DFT results

C$_2$N$_2$Te$_3$ (Pnma, no. 62), under an applied pressure of 0.5 GPa | HSE06 | calculated electronic band gap 2.25 eV
ThAsO$_4$F (C2/m, no. 12) | r2SCAN shifted to the HSE06 gap | refractive index at 589 nm for light polarized along b 1.70 | n(589 nm) nearly ⊥ bc 1.73 | principal index of refraction at λ = 589 nm with vibration direction 7° from c 1.74
CoSi (C2/m) | PBEsol+DMFT | largest lasting magnetic moment of any d shell in the paramagnetic regime 0.151 μB | highest instantaneous on-site magnetic moment of the d electrons 1.356 μB | ratio of the quasiparticle effective mass to the band mass 1.331
BiGa (Fm$\bar{3}$m, no. 225) | r2SCAN+rVV10 | optical reflectivity R at 450 nm 89 % | optical reflectivity R at 550 nm 89 % | optical reflectivity R at 633 nm 89 % | optical reflectivity R at 650 nm 89 %
V$_2$NbSi$_6$ (C222, no. 21) | r2SCAN | mean Bader basin volume V$_{Bader}$ of Nb 13.1 Å3 | mean Bader basin volume V$_{Bader}$ of V 9.9 Å3 | mean Bader basin volume V$_{Bader}$ of Si 14.4 Å3
Sn$_8$PtY$_4$ (Pmm2, no. 25) | r2SCAN | mean Bader basin volume V$_{Bader}$ of Y 17.3 Å3 | mean Bader basin volume V$_{Bader}$ of Pt 26.6 Å3 | mean Bader basin volume V$_{Bader}$ of Sn 29.7 Å3
AlOsReTa (F$\bar{4}$3m, no. 216) | r2SCAN | net magnetization 0.00 μB per atom
Sn$_2$BaS$_3$ (C2/c, no. 15) | PBEsol (remark: without LO-TO splitting) | ω$_{max}$(Γ) 299 cm^-1
ZnSnCaSb$_2$ (Cmc2$_1$, no. 36) | optB88-vdW (remark: doubtful: it includes the strain energy of another functional's geometry) | E$_{form}$ -0.37 eV/atom
Sr$_3$S$_2$Te (P$\bar{3}$m1, no. 164) | PBEsol+D3(BJ) | calculated minimum vertical band gap 1.938 eV
cubic antiperovskite SnBa$_3$O | r2SCAN | mean atomic volume 32.6 A^3/atom; vs experiment: volume 32.34 Å³/atom (diffraction)
RaMg7Zn24O32 (P1) | r2SCANh | calculated band gap with SOC 2.71 eV | density 5.34 g/cm³ | ΔE vs. competing phases 54 meV per atom